WC run on SrCu₂O₂ (I4₁/amd, no. 141) finished: volume = 14.4 Å³/atom
HSE06 with spin–orbit coupling run on layered perovskite K₂ZnF₄, conduction electrons finished: Seebeck coefficient at 900 K (doping 1e+18 per cm³) = -552 μV/K, Seebeck coefficient at 900 K (doping 1e+19 per cm³) = -355 μV/K, Seebeck coefficient at 900 K (doping 1e+20 per cm³) = -170 μV/K
DFT-r2SCAN run on LaCuAsO (P4/nmm, no. 129) finished: nearest neighbours (La–O) = 2.38 Å, nearest neighbours (Cu–As) = 2.43 Å
DFT-r2SCAN run on Cu₂InBSe₄ (I4̄, no. 82) finished: vibrational free energy (50 K) = 35 meV/atom, vibrational free energy (100 K) = 31 meV/atom, vibrational free energy (200 K) = 11 meV/atom, vibrational free energy (298 K) = -20 meV/atom, vibrational free energy (600 K) = -154 meV/atom, vibrational free energy (1000 K) = -391 meV/atom
the RPA on the volume (on r2SCAN's orbitals) run on SrZrO₃ (Pnma, no. 62) finished: volume by the RPA = 13.79 Å³ per atom [experimental value: volume 13.79 Å³/atom (diffraction)]
r2SCAN+rVV10 run on Sn₃S₄ (C2/m, no. 12) finished: electron mass within layers = 0.37 m_e, electron density of states mass = 0.38 m_e, effective density of conduction states at 300 K = 5.9e+18 per cm³, distance to the next conduction band = 1.81 eV, hole mass = 0.35 m_e, hole mass within layers = 0.75 m_e
HSE06+BSE run on C₃H₉ClSi (P2₁/m, no. 11), pressure: 1 GPa finished: binding energy of the lowest direct exciton = 1.546 eV, energy of the lowest bright exciton = 6.448 eV, refractive index at 589 nm with excitons = 1.719
r2SCAN+rVV10 run on Tl2ReBr4Cl2 (C2/m) finished: hole mass (at 6° from c) = 1.4 m_e, hole mass (along b) = 2.9 m_e, hole mass (at 6° from the normal to the bc plane) = 5.6 m_e
DFT-HSE06 run on BaCu₂O₂ (I4₁/amd, no. 141), point defect Fe_Cu finished: transition level above valence band (+1/0) = 1.44 eV, transition level below conduction band (+1/0) = 1.15 eV
DFT-PBEsol run on Hf₄Zr₅ (P6₃/mmc, no. 194) finished: bulk modulus = 105 GPa
DFT-r2SCAN run on Cu2U3S7 (P63) finished: electrons per atom (filled shells, Cu 3d) = 9.6, band centre from the valence band top (filled shells, Cu 3d) = -2.58 eV, electrons per atom (filled shells, U 6d) = 2.3, electrons per atom (filled shells, U 5f) = 2.9, band centre from the valence band top (filled shells, U 5f) = -0.75 eV, electrons per atom (filled shells, S 3p) = 4.5
DFT-HSE06 run on GaAl₃P₄ (P4̄3m, no. 215), point defect Mg_Al (remark: further charges may be stable) finished: transition level above valence band (0/-1) = 0.12 eV, transition level below conduction band (0/-1) = 2.19 eV